First-principles data

According to DFT-PBEsol, Sn4IrV (I4/mcm) has a calculated energy gap of 0.00 eV. In the lab, ScCuO2 (R-3m) shows an optical gap of 3.88 eV (3-layer polytype, powder, UV-vis absorption spectra). At the DFT-PBEsol level, delafossite ScCuO2 (R-3m) shows a calculated energy gap of 2.21 eV. At the DD-r2SCANH with spin-orbit coupling level, AlBe3AgS5 (P31m) shows a calculated energy gap of 3.76 eV. According to DFT-PBE, CoBrCl (Pmm2) has a calculated energy gap of 0.79 eV. At the DFT (r2SCAN) level, AlRu2Sr2 (Cmce) shows a calculated energy gap of 0.00 eV. According to hybrid DFT (HSE06), TlLiSO4 (P6_3) has a calculated energy gap of 6.04 eV. According to r2SCAN+rVV10, Bi2Cd2Se5 (P-3m1) has a calculated energy gap of 0.64 eV. At the mBJ level, ZrPtGe (F-43m) (-2% uniaxial strain along [110]) shows a calculated energy gap of 1.23 eV. According to hybrid DFT (HSE06), Cs3PdSb (I-43m) has a calculated energy gap of 0.00 eV. According to r2SCANh, ZnMg3Se4 (P-43m) has a calculated energy gap of 3.38 eV. At the GW (G₀W₀@PBE) level, antifluorite dipotassium selenide (pressure: 3 GPa) shows a calculated energy gap of 4.12 eV. At the hybrid DFT (HSE06) level, Sc2BaOF6 (Cmmm) shows a calculated energy gap of 6.69 eV. When Sc2O3 (Ia-3) is measured, the band gap is 6.3 eV. According to hybrid DFT (HSE06), scandium sesquioxide (Sc2O3) (R-3c) has a calculated energy gap of 6.03 eV. Experimentally, CeSn3 (Pm-3m) has a band gap of 0 eV (a metal, no gap). According to DFT (r2SCAN), CeSn3 (Pm-3m) has a calculated energy gap of 0.00 eV. At the DFT-PBE level, GeSi3 (P-4m2) shows a calculated energy gap of 0.38 eV. At the hybrid DFT (HSE06) level, LuAlF6 (P312) shows a calculated energy gap of 9.97 eV. According to r2SCAN+rVV10, ThCa2Sb2I2 (R-3m) has a calculated energy gap of 0.84 eV. At the HSE06@PBE level, HfGeSi2O8 (C2) shows a calculated energy gap of 6.48 eV. At the DFT (r2SCAN) level, BaZnO2 (I-42d) shows a calculated energy gap of 2.91 eV. According to hybrid DFT (HSE06), Sb3O4F (P2/c) has a calculated energy gap of 3.58 eV. At the hybrid DFT (HSE06) level, CuBaSbSe3 (Cmcm) shows a calculated energy gap of 1.16 eV. At the hybrid DFT (HSE06) level, Lu2NbO6H (P-1) shows a calculated energy gap of 4.93 eV. Measurements on unstrained GaP0.5As0.5 (alloy, F-43m) find a band gap of 2.05 eV. According to hybrid DFT (HSE06), CuAu-ordered Ga2PAs (P-4m2) (-3% biaxial strain in the (001) plane, other dimensions held) has a calculated energy gap of 1.60 eV. According to DD-RSH-CAM with spin-orbit coupling, K2SnAs2 (Ibam) has a calculated energy gap of 2.13 eV.